First-principles data

We ran DFT-r2SCAN on BaIrIn$_{2}$ (space group Cmcm, #63) and found that its V/N is 26 Å³/atom. Experiment gives BaIrIn2 (Cmcm) a volume of 25.71 Å³/atom (diffraction).
We ran DFT-r2SCAN on Ir-193 Moessbauer spectrometry of Mg$_{2}$Ir$_{2}$Ga (space group P4/mbm, #127) and found that its isomer shift (IS) at the Ir site relative to Ir metal is 0.29 mm/s.